Experimental results

Cd3B2O6 (Pnnm, 22 atoms per cell, 290 K, diffraction) | measured | volume of the unit cell 257.4 Å³, or 11.70 Å³ per atom
TlMnF3 (cubic perovskite, Pm-3m, Z = 1, 298 K, X-ray and neutron diffraction) | measured | volume of the unit cell 76.66 Å³, or 15.33 Å³ per atom